Formula; Symmetry; Case; Theory; Volume per atom [Å^3/atom]; experimental value
silver aluminum gallium telluride (Ag4Al3GaTe8); Cm; uniaxial strain ∥ [001]: -3%; DFT-PBEsol; 29.9; -
Ir2Al9; P21/c; -; DFT-r2SCAN; 16.1; volume = 16.23 Å³/atom (diffraction)
cesium cadmium indium telluride (CsCdInTe3); C2/c; -; optB88-vdW; 41.0; volume = 39.58 Å³/atom (293 K, diffraction)
HfTiV4Mo2N4; Pmm2; (1,1) superlattice; DFT-r2SCAN; 11.6; -
hexagonal diamond Si; P63/mmc; -; DFT-PBEsol; 20.0; Si (Fd-3m): volume = 20.02 Å³/atom (300 K, diffraction)
magnesium cadmium telluride (MgCd5Te6); R3; -; OFR2; 34.1; -
scandium selenide (Sc3Se5); C2/m; -; r2SCAN+rVV10; 23.8; -
Al3GaS4Te2; Cm; -; HISS; 25.6; -
TaNb6Co6; R-3m; -1.5% biaxial strain in the (10-10) plane; DFT-PBEsol; 13.6; -
mu-Nb6Co7; -; uniaxial strain ∥ [0001]: -1%; PET-OMat-S (machine-learned potential); 13.7; -
Cr-Pd-Au compound CrPd9Au2; I4/mmm; I4/mmm ordering, 56% unlike pairs; MACE-MPA-0 (machine-learned potential); 15.8; -
ZrTiPd2Cu2Al2; P-4m2; uniaxial strain ∥ [001]: +0.75%; SevenNet-l3i5 (machine-learned potential); 15.3; -
ScNi3Ga2; P63/mmc; -3% uniaxial strain along [0001]; DFT-HSE06; 13.3; -
Sn0.967C0.033; Fd-3m; random solid solution; DFT-r2SCAN; 33.7; -
calcium sulphide; R3m; -; DFT-PBEsol; 22.7; CaS (Fm-3m): volume = 23.03 Å³/atom (diffraction)
Cd5MgS4Te2; P3m1; -; PET-OMat-S (machine-learned potential); 28.8; -
titanium molybdenum silicide (Ti4MoSi3); Cmmm; pressure: 8 GPa; DFT-PBEsol; 13.8; -
La-Zn-Cd compound La3ZnCd; Cmcm; -; DFT-PBEsol; 28.0; -
titanium niobium gallium carbide (TiNbGaC); P63mc; -; DFT-r2SCAN; 14.0; -
lithium aluminum tin oxide (LiAlSn3O8); P63mc; -; DFT-HSE06; 11.3; -
LuOH; R-3m; -; SevenNet-l3i5 (machine-learned potential); 11.7; -
NaCd2F5; Cmcm; -; DFT-r2SCAN; 16.6; -
calcium zinc oxide (Ca2ZnO3); P-3m1; -; DFT-PBEsol; 12.1; -
SrNi2GaSi; P4/nmm; -; DFT-PBEsol; 16.4; -